LiHAlPO5 (space group P-1), Pb substituting for Al (site 1 of 2), 1 in 4 by TASK => computed widest gap near the Fermi level 5.434 eV, computed gap between filled and empty levels 0.517 eV
LaNa2O6I (space group R-3, No. 148), Gd-on-La substitution, 1 out of 7 by DFT-HSE06 => computed widest gap near the Fermi level 4.406 eV, computed gap between filled and empty levels 4.406 eV, net spin moment of the cell 7 μB, largest spin moment on one atom 6.838 μB
CdPb2Se2Te (space group Immm, No. 71), neutral Se-on-Cd antisite, 30 atoms per supercell by DFT-HSE06 => computed widest gap near the Fermi level 0.379 eV, computed gap between filled and empty levels 0.379 eV
ZnMgO2 (space group Pmc21, No. 26), P-on-O substitution (next to 3 Mg and 1 Zn), 1 out of 16 by r²SCAN+D3(BJ) => computed widest gap near the Fermi level 0.436 eV, computed gap between filled and empty levels 0.436 eV [observed: Mg0.5Zn0.5O (alloy): band gap = 4.5 eV (film, metastable solid solution)]
8H-SiC, Pb-on-Si substitution (site 2 of 4), 12.5% Pb-doped by DD-PBE0 => computed widest gap near the Fermi level 0.820 eV, computed gap between filled and empty levels 0.820 eV [observed: undoped SiC (8-layer polytype, P63mc): band gap = 2.8 eV (optical)]
Ge4Se3Te (space group Pm, No. 6) by rev-vdW-DF2 => computed widest gap near the Fermi level 0.453 eV, computed gap between filled and empty levels 0.453 eV
InSiS3 (space group P-31m, No. 162), Sb-on-Si substitution, 1 out of 6 by r²SCAN+D3(BJ) => computed widest gap near the Fermi level 0.578 eV, computed gap between filled and empty levels 0.045 eV
Ga4In4SSe7 (space group Cm, No. 8) by HSE06+D3(BJ) => computed widest gap near the Fermi level 1.386 eV, computed gap between filled and empty levels 1.386 eV
TaLuO4 (space group P2/c, No. 13), Se-on-O substitution (4-fold site), 1 out of 16 by r²SCAN+D3(BJ)-ATM => computed widest gap near the Fermi level 3.576 eV, computed gap between filled and empty levels 3.576 eV
Ba3HfSn2O9 (space group P-3m1), Bi substituting for Sn, 25% Bi by DFT-HSE06 (remark: doubtful: the moment doesn't fit the electron count, so bands are partly filled on this k-mesh) => computed widest gap near the Fermi level 1.336 eV, computed gap between filled and empty levels 0.000 eV, net spin moment of the cell 0.777 μB, largest spin moment on one atom 0.181 μB
Ga2Te5 (space group I4/m, No. 87), Pd-on-Te substitution (4-fold site), 1 out of 20 by mBJ => computed widest gap near the Fermi level 1.288 eV, computed gap between filled and empty levels 1.288 eV [observed: Ga2Te5 (I4/m): smallest direct gap = 1.36 eV (film, optical absorption corrected for scattering)]
tarbuttite (HZn2PO5) by HSE06@PBE => computed widest gap near the Fermi level 5.375 eV, computed gap between filled and empty levels 5.375 eV
K2Li4AsSb (space group Pmm2) by DD-r²SCANH => computed widest gap near the Fermi level 1.861 eV, computed gap between filled and empty levels 1.861 eV
ZrMg6S8 (space group I4/mmm, No. 139), P-on-S substitution (6-fold site), 1 out of 16 by DFT-HSE06 (remark: doubtful) => computed widest gap near the Fermi level 1.966 eV, net spin moment of the cell 1 μB, largest spin moment on one atom 0.300 μB
AuBa2O2I (space group R-3m, No. 166), neutral vacancy on the Au sublattice, 24 atoms per supercell by DFT-PBEsol => computed widest gap near the Fermi level 2.157 eV, computed gap between filled and empty levels 0.000 eV
GaNa3F6 (space group R-3, No. 148), Ge-on-Ga substitution, 1 out of 4 by PBEsol+D3(BJ) => computed widest gap near the Fermi level 3.826 eV, computed gap between filled and empty levels 0.404 eV
ZrCuSiAs-type ZnLaAsO, Cd-on-Zn substitution, 1 out of 8 by DFT-PBEsol => computed widest gap near the Fermi level 0.540 eV, computed gap between filled and empty levels 0.540 eV [observed: undoped ZnLaAsO (P4/nmm): optical gap = 1.5 eV (direct allowed; weak absorption tail below 3 eV, assigned with bulk data and calculations, optical absorption)]
Ga3Al3PSb5 (space group Pmm2) by LAK => computed widest gap near the Fermi level 0.910 eV, computed gap between filled and empty levels 0.910 eV
MgCN2 (space group R-3m, No. 166) by DFT-HSE06 => computed widest gap near the Fermi level 5.152 eV, computed gap between filled and empty levels 5.152 eV
Ag2ScMgF7 (space group Imm2, No. 44), O-on-F substitution (site 1 of 6), 1 out of 28 by DFT-HSE06 => computed widest gap near the Fermi level 2.061 eV, computed gap between filled and empty levels 2.061 eV, net spin moment of the cell 1 μB, largest spin moment on one atom 0.579 μB
1T-PtS2 (space group P-3m1, No. 164), Hf-on-Pt substitution, 1 out of 9 by DFT-HSE06 => computed widest gap near the Fermi level 1.654 eV, computed gap between filled and empty levels 1.654 eV [observed: undoped PtS2 (P-3m1): band gap = 0.95 eV]
M'-TaYO4 (space group P2/c, No. 13) by DD-r²SCANH => computed widest gap near the Fermi level 6.715 eV, computed gap between filled and empty levels 6.715 eV [observed: optical gap = 5.1 eV (at an unstated temperature, from absorption and luminescence, on a powder)]
Al4In4P3As5 (space group Cm, No. 8), neutral As-on-P antisite (next to 3 Al and 1 In), 32 atoms per supercell by r²SCAN0 => computed widest gap near the Fermi level 2.611 eV, computed gap between filled and empty levels 2.611 eV
SnGe2SiSe8 (space group P2, No. 3), Sb-on-Se substitution (next to 1 Si and 1 Sn), 1 out of 16 by DFT (LDA) (remark: doubtful) => computed widest gap near the Fermi level 0.575 eV